Calculated properties

Calculations on CrCaO3 in C2/c, No. 15 with r2SCAN+U yield a largest sphere-integrated spin magnetic moment of 1.62 μ_B and an energy by which the best altermagnetic configuration is favored over the best non-altermagnetic one of -39 meV per magnetic atom. Measurements on CrCaO3 (perovskite, Pnma) find an ordered moment of 1.2 μB (for Cr, quoted experimental value).
With r2SCAN + spin-orbit coupling, we obtain for PtBaNa2H8 in P-3m1, No. 164 a valence-band spin splitting of 0.00 meV, a linear-in-k valence-band spin-splitting parameter of 0.00 eV Å, a conduction band spin-splitting energy of 0.00 meV and a spin-splitting coefficient α for conduction electrons of 0.00 eV Å.
Calculations on FeAs2(101)/NiO(100) with r2SCAN+rVV10 with HSE06 band edges yield a barrier height for holes going from FeAs2 to NiO of 1.68 eV and a barrier height for electrons going from NiO to FeAs2 of -1.63 eV.
With r²SCAN, we obtain for ZnGaInO4 in R3m, No. 160 ((11-20) plane strained biaxially by +1.5%) (remark: doubtful) a reciprocal of the direction-averaged inverse hole effective mass of 1.207 m0.
With r2SCAN+rVV10, we obtain for C8H20Br4N2Pb in P21/c, No. 14 an average Bader volume of N of 12.9 Å3, an average Bader volume of H of 5.9 Å3, an average Bader volume of Pb of 24.9 Å3, an average Bader volume of C of 9.0 Å3 and an average Bader volume of Br of 41.4 Å3.
Calculations on Sn2Zn2Mg2Ca in R-3m, No. 166 with r²SCAN yield an electric field gradient (EFG) V_zz at tin nuclei of -3.84 ×10²¹ V/m² and a Sn-site field-gradient asymmetry parameter of 0.00.
With BEEF-vdW, we obtain for MnRb2Cl6 in Fm-3m, No. 225 (++−− spin pattern) a net magnetization of 0.00 μ_B/atom.
With r2SCAN shifted to the HSE06 gap, we obtain for NbYBa2O6 in Pn-3, No. 201 a direct absorption onset at α = 10 μm⁻¹ of 4.96 eV, an absorption coefficient at 589 nm from direct transitions of 0.00 per μm and an ideal solar cell efficiency for a 0.5 μm thick absorber with direct absorption only of 0.0 %.
Calculations on a neutral Ti vacancy in TiSn4O10 in P-1 (Ti-rich) with r²SCAN yield a change in total magnetic moment of 0.0 μ_B.
With r2SCAN+rVV10, we obtain for Sr(0001) covered by TiC(100) a work of separation per unit area of 1.52 J m⁻², a shortest nearest-neighbour distance across the interface of 2.66 angstrom and a contact potential difference Φ(TiC) − Φ(Sr) of 1.81 eV.
Calculations on YOF(0001) covered by ScAl3N4(010) [wurtzite (11-20)] with r2SCAN+rVV10 yield a work of separation per unit area of 0.88 J m⁻², a shortest nearest-neighbour distance across the interface of 1.77 angstrom and an interfacial dipole energy of 0.92 eV.
Calculations on CdAg2SiTeS3 in Cm, No. 8 with r²SCAN (remark: signs depend on the cell's orientation) yield a piezoelectric strain constant d11 of 0.4 pC/N, a piezoelectric strain constant d12 of 1.7 pC/N, a piezoelectric strain constant d13 of -1.8 pC/N, a piezoelectric strain constant d15 of 16.6 pC/N, a piezoelectric strain constant d24 of -11.6 pC/N and a piezoelectric strain constant d26 of -1.7 pC/N.
Calculations on BaSrCa2Sb2O in I4mm with r²SCAN (remark: signs depend on the cell's orientation) yield a NLO coefficient d31 of 13.3 pm/V and a NLO coefficient d33 of 2.42 pm/V.
Calculations on wurtzite BP in P63mc, No. 186 (+3% axial strain in the [11-20] direction) with GGA-PBEsol yield a cell volume per atom of 11.8 Å^3/atom. In the lab, unstrained BP (F-43m) shows a volume of 11.77 Å³/atom (diffraction).
With r²SCAN, we obtain for GaCuPd6 in P4/mmm, No. 123 a n(Ga 4p) per atom summed over filled states of 2.0 and an occupied Ga 4p band centre relative to E_F of -3.88 eV.
Calculations on Sc2YLi3S3Te3 in P31m, No. 157 with HISS yield a min. optical phonon freq. at Γ (imag. as negative) of 70.10 cm^-1.
Calculations on B2TeO6 in P21/c, No. 14 with r²SCAN yield a hole effective mass at 2° from the c axis of 18 m0, a m*_h,b of 21 m0 and a hole effective mass m_h* at 2° from the (100) normal of 42 m0.
With r2SCAN+rVV10, we obtain for In2MgS4 in P-1, No. 2 a C11 of 91.2 GPa, a C12 of 39.1 GPa, a C13 of 20.4 GPa, a C22 of 91.0 GPa, a C23 of 20.4 GPa and a C33 of 50.4 GPa.
With r2SCAN+rVV10 with HSE06 band edges, we obtain for interstitial H in rock-salt LaP in Fm-3m a (+/0) charge transition level above the VBM of 0.12 eV and a donor ionization energy (+/0) of 0.00 eV.
With r²SCAN, we obtain for TiSrTeO6 in P-31c, No. 163 an in-plane (ab) electron effective mass of 0.85 m0 and an electron effective mass m_e* along the c direction of 27 m0.
Calculations on a Li-for-Sr substitution in rocksalt SrTe in Fm-3m, No. 225 with r2SCAN+rVV10 with HSE06 band edges (remark: further charges may be stable) yield an E_ZPL (electron capture, initial charge 0) of 2.14 eV, a relaxation energy E_rel (electron capture, initial charge 0) of 0.28 eV, an average phonon energy ⟨ħω⟩ for electron trapping at a defect of charge 0 of 18 meV, a lower bound on the HR factor for electron capture at charge 0 of 15.2, a classical CC-diagram barrier to nonradiative electron trapping by a defect of charge 0 of 3.13 eV and a luminescence band maximum for radiative capture of an electron by the defect with charge 0 of 1.86 eV.
Calculations on a Ba-for-La substitution in La2MgSi2 in P4/mbm, No. 127 (1/12 substitution) with LDA yield a density of states within about 0.4 eV of the Fermi energy of 0.506 states/eV per atom.
Calculations on Rh2LaSbAs in P4/nmm, No. 129 with r²SCAN yield a N_5d(E_F) of La in states/(eV·La atom) of 0.57, a N_4f(E_F) of La in states/(eV·La atom) of 0.092, a N_4d(E_F) of Rh in states/(eV·Rh atom) of 0.57, a N_5s(E_F) of Sb in states/(eV·Sb atom) of 0.016, a N_5p(E_F) of Sb in states/(eV·Sb atom) of 0.39 and a N_4s(E_F) of As in states/(eV·As atom) of 0.061.
With r2SCAN+rVV10, we obtain for In0.69Sn0.21Zn0.1Ox glass (remark: a learned potential made the glass) an average In Born effective charge Z* of 3.27 e, an average O Born effective charge Z* of -2.13 e, an average Sn Born effective charge Z* of 3.97 e and an average Zn Born effective charge Z* of 2.16 e.
With r2SCAN and r2SCAN+rVV10, we obtain for cotunnite (PbCl2) in Pnma a largest ω_LO among the polar modes of 226 cm^-1.
With r²SCAN, we obtain for the (102) surface of Al2CS in I-42d a surface formation energy of 1.66 J m⁻².
Calculations on Bi4Te3Se3 in Cm with r2SCAN+rVV10 yield a C46 of 7.4 GPa.
Calculations on CaIn2Se4 in Cccm (at 300 K) with r2SCAN+rVV10 yield a phonon thermal conductivity along the a axis of 1.9 W/mK, a κ_ph ∥ b of 0.92 W/mK and a lattice thermal conductivity along the c axis of 0.89 W/mK.
Calculations on Pb3STe2 in I4/mmm with DD-r2SCANH+SOC (remark: doubtful: the gap is so narrow that the bands may be crossed or inverted) yield a computed energy gap of 0.04 eV.
Calculations on KNbO3 in Amm2 with r²SCAN yield a splitting of the top two valence bands of 0.02 eV.
Calculations on an ultrathin sheet of ZrSHBr in R3m, No. 160 (1L) with r2SCAN+D3(BJ)-ATM yield a cleaving energy of 0.32 J m⁻².
With r2SCAN+U, we obtain for Ti2Cr2LaCa3O12 in P1, No. 1 a C11 of 328 GPa, a C12 of 130 GPa, a C13 of 125 GPa, a C22 of 311 GPa, a C23 of 112 GPa and a C33 of 341 GPa.